At the DFT-r2SCAN level, Sc3IrC4 [C2/m, #12] shows a real dielectric function ε1(633 nm) of 8.1 and an absorptive part ε2 of the complex permittivity for 633 nm light of 13. At the DFT-r2SCAN level, PbYF7 [P21, #4] shows a fluorine 2p occupation number per atom of 5.5 and a centroid of the occupied F 2p PDOS (E_VBM = 0) of -1.48 eV. At the r2SCAN and r2SCAN+rVV10 level, Zn(NH3)CO3 [Pna21, #33] shows a highest linear electro-optical (Pockels) coefficient of 2.55 pm/V, a max. electro-optic FOM (n³r) of 9.36 pm/V and a maximum electro-optic figure of merit n³r/ε (ε along the field) of 1.88 pm/V. At the DFT-r2SCAN level, La8Rh5Cu [I-4, #82] shows a free-carrier plasma frequency of 1.44 eV, an rms band velocity at the Fermi level of 3.13 ×10⁵ m/s, a figure of merit ρ0λ of 83.8 ×10⁻¹⁶ Ω m², an ωp,min of 1.30 eV, a maximum plasma energy ħω_p of 1.51 eV and a ρλ product along the best axis of 78.5 ×10⁻¹⁶ Ω m². At the r2SCAN+rVV10 level, Sr4Bi2O [I4mm, #107] shows a Sr–O nearest-neighbor distance of 2.50 Å and a Sr–Bi nearest-neighbor distance of 3.33 Å. At the DFT-r2SCAN level, the (0001) surface of Zr4SbAsP2 [P-6m2] (ending in half a plane of Sb over Zr) shows a work function Φ of 5.2 eV. At the DFT-r2SCAN level, the crystalline Mo3HfC4/amorphous Al2O3 interface (remark: a learned potential made the glass; this method failed its lab check) shows an effective work function (EWF) of 4.325 eV. Experiment gives CaSiO3 (P-1) at ambient pressure a volume of 12.56 Å³/atom (diffraction). According to DFT (LDA), cubic CaSiO3 perovskite [Pm-3m] (at 3 GPa) has an atomic volume of 9 Å³/atom. At the DFT-r2SCAN level, Sc6PtAs2 [P-62m, #189] shows a product of resistivity and electron mean free path along the least favourable axis of 58.1 ×10⁻¹⁶ Ω m² and a degree of spin polarization of the current of 43 %. According to DFT-PBEsol, CdHg3ZnS5 [R3m] (at 1.5 GPa) has a wavenumber of the lowest-lying optical phonon at the Brillouin zone centre (negative if imaginary) of 18.81 cm^-1. At the DFT-PBEsol level, Zr2Al3 [Fdd2] shows a ρ(300 K) of 38 micro-ohm cm. According to DFT-r2SCAN, Al2Ta6O11 [P-3m1] (temperature: 300) has a lattice contribution to the c-axis thermal conductivity at 300 K from Boltzmann transport theory at the r2SCAN level of 17.90 W/m-K. At the DFT-r2SCAN level, MoCrB [Pnma, #62] shows a shear modulus of 183 GPa, a Young's modulus E of 458 GPa, a Poisson coefficient of 0.25, a theoretical density of 8.25 g cm⁻³, a bulk modulus of 312 GPa and a universal elastic anisotropy (AU) of 0.15. At the DFT-r2SCAN level, Y4Ir7Ge6 [Im-3m, #229] shows a g(EF) of 0.30 per eV per atom. When PuSb (Fm-3m) is measured, the ordered moment is 0.63 μB (for Pu). At the HSEsol level, PuSb [Fm-3m] (remark: doubtful: the cells may be in different spin or electronic states, so their differences needn't come from the stated change) shows a density of states within about 0.2 eV of the Fermi energy of 1.364 states/eV per atom, a spin polarization near EF of 87.72 % and a largest atomic spin magnetic moment of 5.000 μ_B. Measurements on CdCr2Se4 (Fd-3m) find a volume of 22.07 Å³/atom (diffraction). According to optB86b-vdW, spinel cadmium selenochromite [Fd-3m, #227] has an atomic volume of 22 Å³/atom. At the DFT-r2SCAN level, ScW5Mo6 [Immm] shows a free-carrier plasma energy without interband screening of 6.19 eV, a lowest principal unscreened plasma frequency of 6.08 eV, a lowest-energy plasmon of 15.26 eV, a −Re(ε)/Im(ε) at a wavelength of 633 nm of 0.09, an absorptance averaged over the solar spectrum in the opaque limit of 36 % and a VLT (10 nm film) of 18 %. According to r2SCAN+rVV10, SrMg2As2(0001) deposited on Bi2Te3(0001) has a work of separation of 0.46 J/m^2 and a minimum interfacial distance of 2.97 Å. At the DFT-r2SCAN level, YSc2Ir [Pnma, #62] shows a N(EF) with SOC of 0.96 per eV per atom and a cohesive energy including spin-orbit coupling of 5.25 eV per atom. According to DFT-PBEsol, a W-for-Mo substitution (WMo) in Hf2MoFe3 [R-3m, #166] (1 out of 4) (remark: not the ground state) has a cell length a of 5.049 Å, a unit-cell edge length c of 11.64 Å, an average of the 6 shortest interatomic distances from the doping site of 2.432 Å and a change in cell volume per atom of 0.176 %. According to DFT-r2SCAN, Y2Ni12P7(0001) [P-6, #174] (top layer YNi6P3, then YNi6P4) has a work function Φ of 4.4 eV. According to DFT-r2SCAN, PdPt3Si4 [Pm, #6] has an atomic volume of 15 Å³/atom. At the r2SCAN with HSE06 band edges level, a vacant Ca site (VCa) in Ba3Ca2Si2N6 [C2/c, #15] (defect formation energy minimized over growth conditions) shows a defect formation enthalpy with the Fermi energy at midgap of 2.80 eV. According to DFT-r2SCAN, ZrTiAg2Si4 [P4mm, #99] has a theoretical density of 6.015 g cm⁻³, an average distance from each atom to its closest neighbor of 2.673 Å, a cell length a of 3.739 Å, a unit-cell edge length c of 9.227 Å and an average nearest-neighbor distance at the 12-coordinate Ag site of 2.840 Å.